Compound & Symmetry & Case & observed & Theory & Mean atomic volume [A^3/atom] \\
\hline
CrNi$_{3}$S$_{4}$ & P$\bar{4}$3m & - & - & PBEsol & 16.8 \\
O$_{2}$Si & C2/m & - & O2Si (P3221): volume 12.54 Å³/atom (diffraction) & r²SCAN & 8.2 \\
AgBrFH & Cmc2$_{1}$ & - & - & r²SCAN+rVV10 & 17.2 \\
rhombohedral RbLi₂AsBr₆ & R3̄ & - & - & r²SCAN & 32.6 \\
double perovskite IrLiO$_{6}$Sm$_{2}$ & - & - & volume 11.79 Å³/atom (diffraction) & r²SCAN & 11.7 \\
TiRh2Li & P4/mmm & - & - & HSE06 & 13.3 \\
C4H8N6 & P21/c & - & volume 9.26 Å³/atom (153 K, diffraction) & r²SCAN+rVV10 & 8.8 \\
Sr4LaZn & P4/mmm & - & - & MACE-MPA-0 (machine-learned potential) & 42.5 \\
PdVTe2 & Pmna & - & - & r²SCAN+rVV10 & 23.6 \\
CaCu4In & F-43m & +0.75% uniaxial strain along [001] & - & PET-OMat-S (machine-learned potential) & 15.9 \\
AuNi$_{5}$Sn$_{6}$ & R$\bar{3}$ & P = 12 GPa & - & PET-OMat-S (machine-learned potential) & 16.8 \\
Al$_{3}$SbTe$_{6}$ & P$\bar{3}$1c & - & - & r²SCAN+rVV10 & 42.0 \\
Hf$_{2}$Si$_{6}$Ti & C222 & - & - & SevenNet-0 (machine-learned potential) & 15.4 \\
Al$_{2}$STe$_{2}$ & P2$_{1}$/c & - & - & r²SCAN+rVV10 & 30.8 \\
ordered Hg$_{0.2}$Mg$_{0.8}$S & I$\bar{4}$ & - & - & HSE06 & 23.2 \\
delta-Al$_{3}$Pd$_{2}$ & - & - & - & r²SCAN-L & 16.0 \\
CdI2-type Se$_{2}$Zr & - & P = 0.5 GPa & - & r²SCAN+D3(BJ) & 25.1 \\
C$_{17}$H$_{19}$ClN$_{2}$S & Pc & - & - & r²SCAN+rVV10 & 9.7 \\
zincblende AsB & - & - & volume 13.63 Å³/atom (diffraction) & GFN1-xTB (tight binding) & 13.1 \\
CuF$_{6}$GaRb & P312 & - & - & r²SCAN & 16.1 \\
Br$_{6}$InNaRb$_{2}$ & I4/m & - & - & r²SCAN+rVV10 & 32.4 \\
MgNi$_{2}$Si & P6$_{3}$/mmc & - & - & r²SCAN & 13.2 \\
NpO$_{6}$Rb$_{2}$Sr$_{2}$ & C2/m & - & - & r²SCAN & 20.0 \\
ε-NTi$_{2}$ & - & - & volume 12.37 Å³/atom (diffraction) & TM & 12.3 \\
F$_{6}$KPbRb & P$\bar{3}$1c & - & - & r²SCAN & 21.1 \\
ordered Zn$_{0.25}$Hg$_{0.75}$Te & R3m & - & - & PBEsol & 32.8 \\
Li2VMo3N6 & P6322 & - & - & r²SCAN & 9.3 \\
CaO$_{3}$Zr & R$\bar{3}$c & - & CaO3Zr (Pm-3m): volume 12.99 Å³/atom (diffraction) & HSE06 & 13.1 \\
AlPSeZn & R3m & - & - & PBEsol & 21.3 \\
C26H42Cl4N4O & P1 & - & - & r²SCAN+rVV10 & 8.8 \\
Ba$_{2}$Pt$_{2}$Zn & Immm & - & - & r²SCAN+D3(BJ)-ATM & 25.6 \\
Be$_{4}$PoTe$_{3}$ & Pmn2$_{1}$ & - & - & HSE06+D3 & 21.8 \\